DFT results

crystal	symmetry	case	method	remark	result	measured
monoclinic NaSbS2	C2/c	-	r2SCAN+rVV10	-	volume 23.6 A^3/atom	NaSbS2 (P-1): volume 23.95 Å³/atom (diffraction)
magnesium orthovanadate	Cmce	Ge_{V} center, 1 out of 4	r²SCAN	-	energy of substitution 5.09 eV	-
Hg4ZnSe2Te3	Imm2	-	Stillinger-Weber (force field)	-	volume 30.2 A^3/atom	-
glassy O0.4545Si0.3636N0.1818	-	Al_{Si} center, Δμ_Al = 0 (fcc Al), Δμ_Si = 0 (elemental Si), EF − E_VBM = 0, site average	r²SCAN	the same calculation in HSE06 failed its lab check in oxides; a learned potential made the glass	defect formation energy (q = 0) 1.62 eV; defect formation energy (q = -1) 2.03 eV	-
Ba2SeO5	I4mm	electrons	r2SCAN + SOC	-	Seebeck coefficient (1e+18 cm⁻³ doping, 900 K) -589 μV/K; Seebeck coefficient (1e+19 cm⁻³ doping, 900 K) -392 μV/K; Seebeck coefficient (1e+20 cm⁻³ doping, 900 K) -204 μV/K; Seebeck coefficient (1e+21 cm⁻³ doping, 900 K) -69 μV/K	-
K2Zn2Si8O19	C2	-	r²SCAN	-	largest linear electro-optic coefficient 0.91 pm/V; largest product of the cubed refractive index and the Pockels coefficient 3.54 pm/V; largest electro-optic n³r normalised to the permittivity along the field 0.59 pm/V	-
SrTiO3/Ag0.5K0.5NbO3 heterojunction (substrate: NdGaO3(001))	-	-	a dielectric-dependent hybrid + SOC	this method failed a lab check: barrier for electrons	conduction band lineup (Ag0.5K0.5NbO3 measured from SrTiO3) -0.651 eV	-
LaMgInGe2	P3m1	-	r²SCAN	-	single-crystal elastic constant C11 126 GPa; single-crystal elastic constant C12 30.8 GPa; single-crystal elastic constant C13 34.1 GPa; single-crystal elastic constant C33 108 GPa; single-crystal elastic constant C44 43.6 GPa; single-crystal elastic constant C14 6.5 GPa	-
YRhZn2	Cmcm	-	r²SCAN	-	calculated band gap 0.00 eV	-
In3Al2N2P3(11-20) surface	R3m	t_film = 5.7 Å	r²SCAN	-	surface energy σ 0.95 J m⁻²	-
Cu2MgSiTeSe3	Cm	-	r²SCAN	signs depend on the cell's orientation	e11 coefficient -0.02 C/m2; e12 coefficient -0.01 C/m2; e13 coefficient -0.05 C/m2; e15 coefficient 0.11 C/m2; e24 coefficient -0.04 C/m2; e26 coefficient -0.03 C/m2	-
copper(I) tetracyanoborate	P-43m	(111)-plane biaxial strain: -1.2%	r²SCAN	-	lowest optical phonon frequency at Γ (imaginary shown as negative) 74.26 1/cm; mean electronic dielectric constant ε∞ 3.137; mean long-wavelength refractive index 1.771; birefringence (ne − no) 0.020	-